DFT results

Compound, Symmetry, System, Method, Remark, Result, measured
F3O3PTe, Cc, -, DFT (r2SCAN), -, crystallographic density Dx 3.08 g/cm^3; E_hull (compound itself excluded from the hull) 3 meV per atom; cohesive energy of the solid 4.24 eV atom⁻¹, -
Lu2AsO2, I4/mmm, no spin, DFT (r2SCAN), -, crystallographic density Dx 8.92 g/cm^3; cohesive energy of the solid 6.33 eV atom⁻¹; total density of states (TDOS) at EF 0.14 per eV per atom, -
zinc-blende AsIn, -, pressurized to 4.5 GPa, DFT (PBE), -, average volume per atom 27.4 A^3/atom, AsIn (F-43m) at ambient pressure: volume 27.79 Å³/atom (diffraction)
Br5ClGe, C2, -, rev-vdW-DF2, -, average volume per atom 34.8 A^3/atom, -
La2CoMnO6, R-3, -, r²SCAN+U, -, highest magnetic moment on any atom 2.76 μ_B; saturation magnetization 0.59 T; energy of the lowest non-ferromagnetic order relative to the ferromagnetic state 15 meV per magnetic atom, "La2CoMnO6 (P21/c): saturation moment per atom 0.568 μB (powder, 5 K, vibrating-sample magnetometry at 5 T)"
Co2Li11N7, P1, -, DFT (r2SCAN), -, E_f -0.35 eV atom⁻¹, -
Ge5N8Sn, I-4, -, MACE-MPA-0 (machine-learned potential), -, shear modulus (VRH average) 78.98 GPa; polycrystalline Young's modulus (Hill) 205.4 GPa; highest Γ-point phonon frequency of the simulation cell 773.3 cm^-1; Sn3N4–Ge3N4 mixing energy (I-43d endmembers as reference) 11.60 meV per atom; polycrystalline Poisson's ratio ν (Hill average) 0.300; Vickers hardness (empirical model) 11.93 GPa, -
defect chalcopyrite Al2HgTe4, -, -, DFT (PBEsol), without LO-TO splitting, highest phonon wavenumber at q = 0 (without LO–TO splitting) 327 cm^-1, -